Simulation summary

formula & space group & case & functional & remark & result & lab value \\
\hline
cubic Mg$_{4}$P$_{6}$N$_{12}$S & I$\bar{4}$3m, #217 & S-site F ($\mathrm{F_{S}}$) & r²SCAN with HSE06 band edges & - & ZPL position for hole capture by a center of charge 0 3.66 eV; d$_{FC}$ (hole capture, initial charge state 0) 1.17 eV; average phonon energy ⟨ħω⟩ for hole trapping at a defect of charge 0 47 meV; lower limit of the Huang-Rhys parameter for hole capture at q = 0 24.7; vertical emission energy for radiative hole capture by the 0 state 2.49 eV & - \\
inverse spinel magnesium ferrite & Imma, #74 & - & r²SCAN+U+rVV10 & - & cell volume per atom 10.4 Å3/atom & MgFe2O4 (P4122): volume 9.98 Å³/atom (diffraction) \\
orthorhombic GdY$_{2}$SbO$_{7}$ & Cmcm, #63 & - & r2SCAN meta-GGA & - & energy above the hull (EAH) 0.0 meV/atom; cohesive energy 6.38 eV per atom; density 6.43 g/cc; DFT+SOC formation energy -3.226 eV per atom & - \\
P63/mmc InSe(0001) on R-3 CrGeTe3(0001) & - & - & r²SCAN+rVV10 with HSE06 band edges & - & band offset VBM(InSe) − VBM(CrGeTe$_{3}$) -0.454 eV & - \\
orthorhombic rubidium triborate (RbB$_{3}$O$_{5}$) & P2$_{1}$2$_{1}$2$_{1}$, #19 & - & r2SCAN meta-GGA & - & elastic stiffness C44 39.8 GPa; elastic stiffness C55 24.6 GPa; elastic stiffness C66 16.9 GPa & - \\
tetragonal AgZr$_{2}$Sn & I4/mmm, #139 & - & r2SCAN meta-GGA & - & ab-plane electron-phonon resistivity at 300 K 29.18 μΩ-cm; phonon-limited resistivity along the c axis at 300 K 99.81 μΩ-cm; EPC constant λ 0.508; electron mean free path λ (300 K) 3.601 nm & - \\
cubic ScAl$_{3}$(111) grown on cubic K$_{2}$SiF$_{6}$(111) & - & - & r²SCAN+rVV10 & - & shortest interatomic distance across the interface 3.19 Å; interfacial dipole shift 0.99 eV & - \\
monoclinic NaPuO(PO$_{4}$) & C2/c, #15 & - & r2SCAN meta-GGA & - & cell volume per atom 14.5 Å3/atom & - \\
orthorhombic YCoAl$_{2}$ & Cmcm, #63 & - & r2SCAN meta-GGA & - & lowest optical-branch frequency at the BZ center (negative for an imaginary mode) 114.1 cm⁻¹ & - \\
monoclinic Bi$_{2}$In$_{4}$S$_{9}$ & P2$_{1}$/m, #11 & - & r²SCAN+SOC & - & intrinsic conductivity per unit relaxation time (σ/τ) along the best-conducting principal axis at T = 900 K 0.00038 ×10¹⁸ per Ω m s; electrical conductivity divided by relaxation time (undoped, second-best conducting axis, 900 K) 7.6e-05 ×10¹⁸ per Ω m s & - \\
monoclinic CaBi$_{2}$SiO$_{6}$ & P2$_{1}$/m, #11 & - & r2SCAN meta-GGA & - & cell volume per atom 14.0 Å3/atom & - \\
corundum-type In2O3 & R-3c & C on O's site & r²SCAN with HSE06 band edges & further charges may be stable & N$_{unpaired}$ (q = +4) 0.00; N$_{unpaired}$ (q = +3) 1; N$_{unpaired}$ (q = +2) 0.00; N$_{unpaired}$ (q = -1) 1 & - \\
orthorhombic TlLaGeSe$_{4}$ & Pbca, #61 & Ge-site Sb ($\mathrm{Sb_{Ge}}$) & r²SCAN+rVV10 with HSE06 band edges & further charges may be stable & ZPL position for hole capture by a center of charge -1 1.02 eV; d$_{FC}$ (hole capture, initial charge state -1) 0.50 eV; average phonon energy ⟨ħω⟩ for hole trapping at a defect of charge -1 14 meV; lower limit of the Huang-Rhys parameter for hole capture at q = -1 35.4; ΔE$_{b}$ (classical, nonradiative hole capture, q = -1) 0.13 eV; vertical emission energy for radiative hole capture by the -1 state 0.52 eV & - \\
tetragonal HfCo$_{2}$Zn & P4/mmm, #123 & - & r²SCAN+SOC & - & cobalt orbital moment m$_{orb}$ for S ∥ c 0.054 μB & - \\
monoclinic Y$_{6}$BSe$_{5}$ & C2/m, #12 & - & r2SCAN meta-GGA & - & ratio of absorption cross-section to particle volume for a small sphere suspended in water at wavelengths of 400 to 700 nm 18 μm²/μm³; ratio of absorption cross-section to particle volume for a small sphere suspended in water at wavelengths of 700 to 1350 nm 19 μm²/μm³ & - \\
In3Ga & Pm-3m & - & WC & - & formation energy per atom 0.04 eV per atom & - \\